formula & space group & case & method & remark & result & measured \\
\hline
HoNiC$_2$ & Amm2, No. 38 & - & r2SCAN & - & compliances at 0 K (S11) 4.98 1/TPa; compliances at 0 K (S22) 3.10 1/TPa; compliances at 0 K (S33) 3.88 1/TPa; compliances at 0 K (S12) -0.43 1/TPa; compliances at 0 K (S13) -1.02 1/TPa; compliances at 0 K (S23) -1.38 1/TPa & - \\
Zr$_2$ON$_2$ & P1, No. 1 & Si on the N site, site at 0.49 0.8 0.52, multiplicity 1, Wyckoff letter a & r2SCAN with HSE06 band edges & further charges may be stable & unpaired electrons (charge +3) 0.00; unpaired electrons (charge +1) 0.00; unpaired electrons (charge 0) 1 & - \\
CoNi2Ga & P4/mmm & -1% biaxial strain in the (001) plane & PBEsol & - & magnetic moment 0.5 μB per atom & - \\
Mn$_2$Rh$_3$Ge & P$\bar{3}$m1, No. 164 & - & r2SCAN & - & magnetic moment 1.5 μB per atom & - \\
InTe & Pm-3m & - & r2SCAN+rVV10 & - & plasma frequency 6.34 eV; rms Fermi velocity 8.63 ×10⁵ m/s; resistivity times mean free path 11.8 ×10⁻¹⁶ Ω m² & - \\
K$_2$H$_2$Po & C2/c, No. 15 & - & r2SCAN+rVV10 shifted to the HSE06 gap & - & onset of direct absorption at 1 per μm 3.68 eV; calculated onset above band gap 0.03 eV; onset of direct absorption at 10 per μm 3.76 eV; direct absorption at 589 nm 0.00 per μm; efficiency of an ideal solar cell 0.5 μm thick by direct absorption 0.6 % & - \\
B2 VRu & Pm-3m & +2% biaxial strain in the (110) plane & r2SCAN & - & volume 14 Å³ per atom & unstrained VRu (Pm-3m): volume 13.50 Å³/atom (diffraction) \\
Hf5Ga3 on AlN(0001) & - & - & r2SCAN & - & interface energy 1.78 J/m² & - \\
La$_{12}$SnSi$_6$ & Im$\bar{3}$, No. 204 & - & r2SCAN & - & colour CIELAB (L*) 79; colour CIELAB (a*) -2; colour CIELAB (b*) 6; colour CIELAB (C*) 6 & - \\
Ti$_2$MoSi$_6$ & C222, No. 21 & - & r2SCAN & - & volume 14 Å³ per atom & - \\
Tl2Rh2USe6 & C2/m & - & r2SCAN+rVV10 & - & electrons per atom (filled shells, U 5f) 3.0; band centre from the Fermi level (filled shells, U 5f) -1.18 eV; electrons per atom (filled shells, Se 4p) 4.3; band centre from the Fermi level (filled shells, Se 4p) -3.66 eV & - \\
Zr$_5$Co$_4$Zn & P4/mmm, No. 123 & - & r2SCAN & - & nearest neighbours (Zr–Co) 2.78 Å; nearest neighbours (Zr–Zn) 2.87 Å & - \\
KHf$_2$V$_3$O$_{12}$ & R$\bar{3}$c, No. 167 & - & G₀W₀@r2SCAN & - & calculated excess of the least direct gap over the band gap by G0W0, before the exciton 0.17 eV & - \\
Mg$_{24}$HgZn$_7$O$_{32}$ & P4/mmm, No. 123 & - & r2SCAN & - & density 4.75 g/cm³ & - \\
TaRu$_2$Zn & P4/mmm, No. 123 & - & r2SCAN & - & states at the Fermi level 0.50 per eV per atom & - \\
ScPd$_4$Ga$_2$Al & R$\bar{3}$m, No. 166 & - & r2SCAN & metallic, and in good metals electrons carry most of the heat & bulk over shear modulus 3.80; longitudinal sound speed 4.75 km/s; transverse sound speed 2.10 km/s; mean sound speed 2.37 km/s; Debye temperature 285 K; minimum lattice thermal conductivity 0.81 W/(m K) & - \\
Co$_4$Pt$_3$Ni & Immm, No. 71 & (010) face, 3.7 Å slab & HISS & - & work function 4.7 eV & - \\
Ti$_8$V$_2$Fe & C2/m, No. 12 & - & r2SCAN & - & mean field temperature 1120 K; Curie Weiss temperature 1120 K; magnon bandwidth 489 meV & - \\
Hg$_2$Cd$_3$S$_3$Se$_2$ & R3m, No. 160 & - & PET-OMat-S (machine-learned potential) & - & shear modulus (Hill average) 16.29 GPa; Young's modulus (Hill average) 43.85 GPa; elastic constant C11 74.20 GPa; elastic constant C12 36.31 GPa; elastic constant C13 31.50 GPa; elastic constant C33 80.90 GPa & - \\
L12 YPt$_3$ & - & - & r2SCAN & - & highest phonon energy 25 meV & - \\
CuMgVO$_4$ & Cmcm, No. 63 & Zn on the Cu site & r2SCAN with HSE06 band edges & further charges may be stable & zero phonon line (hole capture at charge 0) 1.63 eV; relaxation energy (hole capture at charge 0) 0.56 eV; mean phonon energy (hole capture at charge 0) 62 meV; lower bound on the Huang Rhys factor (hole capture at charge 0) 9.0; classical barrier to nonradiative capture (hole capture at charge 0) 0.52 eV; emission peak if radiative (hole capture at charge 0) 1.07 eV & - \\
Ba$_2$SnO$_4$ & P4/mmm, No. 123 & - & r2SCAN & - & magnetic moment 0.0 μB per atom & - \\
amorphous Ta$_{69}$Ti$_{21}$Zr$_{10}$ & - & - & r2SCAN & a learned potential made the glass; some cells are partly ordered; not converged & thermopower at 300 K 4.8 μV/K & - \\
CsNa$_2$BS$_3$ & Pmmn, No. 59 & - & r2SCAN+rVV10 & - & nearest neighbours (B–S) 1.81 Å; nearest neighbours (Na–S) 2.74 Å; nearest neighbours (Cs–S) 3.53 Å & - \\